Simulation summary

We ran Boltzmann equation in r2SCAN, with Pb's mass set to 40 on As2 O6 Pb1 [P-31m] (temperature: 300, mass of: Pb, mass: 40.0) and found that its average lattice thermal conductivity at 300 K (BTE, r2SCAN) with the atomic mass of one element changed is 11.57 W/(m·K), its lattice thermal conductivity along the most conductive direction at 300 K (BTE, r2SCAN, atomic mass of one element changed) is 14.82 W/(m·K), its κ_lat along the lowest-conductivity axis (T = 300 K, BTE, r²SCAN, mass of one atomic species changed) is 5.07 W/(m·K), its ratio of κ_ph along the most conductive direction to that along the least conductive at 300 K with one element assigned a different mass (Boltzmann transport, r²SCAN meta-GGA) is 2.92, its κ_lat (avg., isotopically pure, 300 K, r2SCAN-BTE, mass of one element modified) is 11.58 W/(m·K) and its mean fractional linewidth ⟨Γ/ω⟩ at T = 300 K from the phonon BTE (r2SCAN, one element assigned a different mass) is 1.3 %.
We ran r2SCAN+U on MnAc2GeO6 [Fm-3m] and found that its cell volume per atom is 12.7 A^3/atom.
We ran HSE06 on Mg1 Sn1 Sr1 [Pnma] and found that its D_calc is 4.31 g/cc and its formation energy with respect to competing phases is -142 meV atom⁻¹.
We ran r²SCAN on LuRu3Ge2 [P6/mmm] and found that its maximum local moment m_max is 0.38 μB, its saturation magnetisation μ_0M_s is 0.12 T, its magnitude of the spin polarization at the Fermi level is 26 % and its ferromagnetic stabilization energy relative to the lowest competing magnetic order is 4 meV per magnetic atom.
When Rh3 Th1 [Pm-3m] is calculated with r²SCAN, the room-temperature resistivity is 12.6 μΩ-cm. When it is measured, the resistivity is 33.1 μΩ cm (AuCu3 type, polycrystal, 300 K, residual resistivity subtracted; about 2% off stoichiometry, Rh-poor).
When Cu1 Ga1 P4 Si2 [I-42m] is calculated with r2SCAN+rVV10, the magnetic moment per atom is 0.00 μB/atom.
When Ca1 La1 Ru1 Zn4 [P4/nmm] is calculated with r2SCAN+rVV10, the V_zz(La) is 15.60 10²¹ V/m², the EFG asymmetry parameter η at La is 0.00, the highest ¹³⁹La NQR frequency is 16.65 MHz and the ¹³⁹La QCC is 77.70 MHz.
When ordered Ga₀.₂Al₀.₈ [Cmcm] is calculated with PBEsol, quasi-harmonic to first order, the α_L (directional mean, 300 K, PBEsol) is 23.2 10⁻⁶/K and the GGA-PBEsol mean Grüneisen coefficient at 300 K is 2.16.
We ran PBE on wurtzite cadmium selenide [P6₃mc] and found that its lowest optical phonon frequency at Γ (imaginary shown as negative) is 34.67 cm-1.
We ran r2SCAN+rVV10 on the (0001) surface plane of Ge1 Mg1 Te2 [P-3m1] and found that its surface energy σ is 0.42 J m⁻².
We ran HSE06 on Cl3 F1 Sn1 [P6₃/m] and found that its computed smallest valence-to-conduction band separation at the same k-point is 4.31 eV.
We ran r²SCAN on Ga12 Lu4 Pt1 [Im-3m] and found that its D_calc is 9.51 g/cc, its formation energy with respect to competing phases is -16 meV atom⁻¹, its cohesive energy E_c is 3.96 eV/atom and its N(E_F) is 0.16 per eV per atom.
We ran PBE+D3(BJ) on a two-dimensional (2D) nanosheet of Ge1 S1 Se1 (2L, θ = 180°, S atop Se) and found that its interlayer binding energy of the bilayer is 0.224 J m⁻².
We ran r2SCAN, for the best-conducting or the mean polarisation on Bi1 Tl1 [Pm-3m] (remark: above a zero of ε1 at 3.06 eV that is too damped to count) and found that its lowest plasmon energy ħω_p (highest-conductivity or averaged polarization) is 10.22 eV.
We ran PBE on bcc vanadium and found that its incompressibility is 185 GPa. Measurements on it find a bulk modulus of 162 GPa.
We ran r2SCAN+rVV10 on Ag2 Be1 I4 [I-42m] and found that its D_calc is 5.27 g/cc, its formation energy with respect to competing phases is 51 meV atom⁻¹ and its cohesive energy E_c is 2.67 eV/atom.
When rhombohedral Ba₂BiTaO₆ is calculated with LDA, the E_f is -2.98 eV/atom.
We ran a learned potential on In2 Li1 [P-3m1] and found that its ML-potential energy change for the most favourable interchange of two atoms (ML-relaxed cells, not DFT-relaxed) is 0.00 eV and its lowest alternative site-ordering energy with the crystal as zero, by MLIP on cells optimised with the MLIP and not DFT (smallest cells, or any cell when clearly below zero) is -57 meV atom⁻¹.
When Mg1 Pt2 Sc1 [P4/mmm] is calculated with r²SCAN, the E_f is -1.10 eV/atom.
When PrAgBi2 [P4/nmm] is calculated with r²SCAN (remark: 4f moments left out), the magnetic moment per atom is 0.00 μB/atom.
When NbTeI [R3m] is calculated with r2SCAN+rVV10, the E_f is -0.57 eV/atom.
When LaPS [P21/m] is calculated with r2SCAN+rVV10, the D_calc is 4.84 g/cc, the formation energy with respect to competing phases is -69 meV atom⁻¹ and the cohesive energy E_c is 5.54 eV/atom.
We ran HSE06 on lithium nickel oxide [P2/c] and found that its E_g^HSE06 is 2.16 eV. Experimentally, LiNiO2 (R-3m) has a band gap of 0.4 eV (powder).
When Co1 O2 Zn1 [Pna2₁] is calculated with a study of an altermagnet's splitting in HSE06 (with r2SCAN+U's k-mesh correction), the average altermagnetic spin splitting (HSE06) is 0.009 eV.